r2SCAN+rVV10 gives lanthanum gold oxide (La₅Au₂O₂) (Fmmm) a net spin moment of 0.07 μB per atom.

DFT-PBEsol gives a germanium-on-phosphorus substitution (GeP) in Zn₃PBrI₂ (Pm) (1 in every 4 substituted) (remark: doubtful) an energy of substitution of 2.06 eV.

r2SCAN with HSE06 band edges gives the boron vacancy (VB) in BaBi₂B₄O₁₀ (P2₁/c) (4e position (0.2, 0.13, 0.66), grown under conditions most conducive to this defect) (remark: further charges may be stable) a defect formation energy at the valence band maximum (q = -3) of 9.70 eV.

DFT-PBEsol gives Ga₃AlN₂As₂ (Cm) (in the Ga₃AlN₂P₂ lattice) a wavenumber of the lowest-lying optical phonon at the Brillouin zone centre (negative if imaginary) of 39.41 cm^-1.

DFT-r2SCAN predicts that intermetallic Fe₂Ni₇ (P6̄2m) (remark: metallic, and in good metals electrons carry most of the heat) has a B/G ratio of 2.60, a longitudinal wave speed cL of 5.95 km/s, a transverse sound velocity of 3.00 km/s, an average acoustic velocity of 3.37 km/s, a characteristic Debye temperature Θ of 452 K and a glass limit of κ_lat of 1.4 W/mK.

DFT-r2SCAN gives intermetallic VPd₅Ag₂ (I4/mmm) a dNN(Pd–Pd) of 2.70 Å, a V–Pd nearest-neighbor distance of 2.70 Å and a dNN(Ag–Ag) of 2.81 Å.

a hybrid's calculation of manganese's light (HSE06 ΔSCF on r2SCAN+U's structure, scaled to measurement) predicts that Sr₂La₂Mg₂TaSbO₁₂ (P2₁) has an emission energy Eem of Mn²⁺ of 1.73 eV.

r2SCAN+rVV10 gives GeSi₂Se₆ (C2/c) (600 K) a 50% thermal conductivity accumulation frequency at 100 nm grain size of 35 cm^-1 and a 90% thermal conductivity accumulation frequency at 100 nm grain size of 128 cm^-1.

r2SCAN+rVV10 gives a-In₁₇Se₈₃ (remark: a learned potential made the glass; its conductivities tend to be high) an amorphous limit of thermal conductivity (Cahill–Pohl) at room temperature of 0.28 W/mK, a Cahill-Pohl minimum thermal conductivity at high temperature of 0.28 W/mK, a longitudinal speed of sound of 2.32 km/s and a transverse elastic wave velocity of 1.26 km/s.

r2SCAN+rVV10 with HSE06 band edges predicts that the Na(100) (Im3̄m)/CoO(100) (Fm3̄m) interface (remark: this method failed a lab check: a barrier's change between two metals on one substrate) has an electron injection barrier of 1.46 eV and a hole injection barrier of 2.15 eV.

PET-OMAD-S (machine-learned potential) predicts that AgInZnGeTe4 (I-4) has a stiffness matrix element C11 of 48.86 GPa, a stiffness matrix element C12 of 40.80 GPa, a stiffness matrix element C13 of 34.21 GPa, a stiffness matrix element C33 of 40.48 GPa and a stiffness matrix element C44 of -10.94 GPa.

PBEsol+U predicts that strontium iridium oxide (SrIrO₄) (C2/c) has a static k value of 16.9.

DFT-r2SCAN predicts that Hg₄Zn₃Se₂S₅ (C2) has a net spin moment of 0.00 μB per atom.

DFT-r2SCAN predicts that Sc₄GeSiC (Cmcm) has a (ρλ)_max (worst transport axis) of 147 ×10⁻¹⁶ Ω m².

r2SCAN+rVV10 gives C₆H₆N₄O₃Pb (P2₁/c) a convex hull distance ΔE_hull of 230 meV/atom, a cohesive energy per atom of 4.87 eV per atom, a density of 3.19 g/cc and a formation energy with SOC of -0.298 eV per atom.

WC gives lithium manganese chloride (Li₂MnCl₄) (Cmmm) an enthalpy of formation of -1.51 eV per atom.

In the lab, unstrained C (diamond, Fd-3m) shows a highest zone-centre phonon of 1332 cm⁻¹ (single crystal, Raman). r2SCAN+rVV10 gives rhombohedral graphite (C) (R-3m) (+1.12% shear strain between [1-100] and [11-20]) (remark: without LO-TO splitting) a highest-frequency Γ mode without LO–TO splitting of 1601 cm^-1.

DFT-r2SCAN gives a (112̄0) slab of SrLa₇GaAl₇O₂₄ (R3) a γ_surf of 1.53 J/m^2.

DFT-r2SCAN gives RbTc(PO₄)₂ (C2/m) a P–O nearest-neighbor distance of 1.48 Å, a Tc–O nearest-neighbor distance of 1.93 Å and a Rb–O nearest-neighbor distance of 2.95 Å.

DFT-PBEsol gives tungsten rhenium carbide (W₂ReC₃) (P6̄2c) a net spin moment of 0.00 μB per atom.

DFT-r2SCAN predicts that a (001) slab of scandium zirconium oxide (Sc₃ZrO₆) (P2₁/m) (terminated by O over ScO) has an outward displacement of the outermost O atoms relative to the slab centre of -0.07 Å.

DFT-r2SCAN gives intermetallic MgHfGa₆ (P4/mmm) an electronic DOS at the Fermi energy of 0.35 per eV per atom.

r2SCAN+rVV10 with HSE06 band edges gives Pmn21 Cu2MgSiSe4(010) on Pnma SrTa2O6(101) a valence-band edge of Cu₂MgSiSe₄ above that of SrTa₂O₆ of 1.95 eV and a conduction-band edge of Cu₂MgSiSe₄ above that of SrTa₂O₆ of -0.74 eV.

r2SCAN+rVV10 gives barium arsenide (Ba₂As) (Cmc2₁) a convex hull distance ΔE_hull of 50 meV/atom, a cohesive energy per atom of 3.60 eV per atom and a density of 4.71 g/cc.

Measurements on Ba2EuNbO6 (Fm-3m) find a density of 6.75 g/cm³. DFT-r2SCAN gives double perovskite Ba₂EuNbO₆ (Fm3̄m) a convex hull distance ΔE_hull of 7 meV/atom, a cohesive energy per atom of 6.15 eV per atom and a density of 6.57 g/cc.

DFT-r2SCAN predicts that zirconium nickel silicide (Zr₄NiSi) (P4/mcc) has a Zr-4d N(EF) per eV per Zr atom of 0.76, a Ni-3d N(EF) per eV per Ni atom of 0.26 and a Si-3p N(EF) per eV per Si atom of 0.12.

rVV10 predicts that full-Heusler Pd₂MnSn has an enthalpy of formation of -0.31 eV per atom.

r2SCAN+rVV10 predicts that calcium silver tin telluride (CaAgSnTe₃) (P2₁/m) has an average net Bader charge per Ag atom of 0.02 e, an average net Bader charge per Ca atom of 1.47 e, an average net Bader charge per Sn atom of 0.80 e and an average net Bader charge per Te atom of -0.76 e.

r2SCAN+rVV10 with HSE06 band edges predicts that BeO(101̄0) (P6₃mc) on Mg₂Si(111) (Fm3̄m) has a valence-band edge of BeO above that of Mg₂Si of -5.38 eV and a conduction-band edge of BeO above that of Mg₂Si of 3.68 eV.

In the lab, Si (Fd-3m) shows an electronic permittivity of 11.94 (300 K). DFT-r2SCAN gives diamond cubic elemental silicon (Fd3̄m) a Raman shift of the strongest line of 519 cm^-1, a percent area of the most intense Raman band of 100, an absolute Raman efficiency of the dominant peak of 5000 ×10⁻⁹ per cm per sr, a total Raman efficiency S_tot of 5000 ×10⁻⁹ per cm per sr and an isotropic average of the electronic dielectric tensor of 11.71.

DFT-r2SCAN predicts that MgGeSiO₅ (C2/c) has a principal component of the electric field gradient at the magnesium site of -3.50 ×10²¹ V/m², an EFG asymmetry parameter η at the Mg site of 0.43, an abs(CQ) for Mg of 16.8 MHz, a highest Mg NQR frequency of 4.88 MHz, a principal component of the electric field gradient at the germanium site of -10.4 ×10²¹ V/m² and an EFG asymmetry parameter η at the Ge site of 0.60.

DFT-r2SCAN gives CaHf2WO8 (Cmmm) a shear modulus of 88.9 GPa, a Young modulus of 232 GPa, a Poisson's ratio ν of 0.30, a density of 7.77 g/cc, a bulk modulus −V(∂P/∂V) of 194 GPa and an elastic anisotropy (universal index) of 1.9.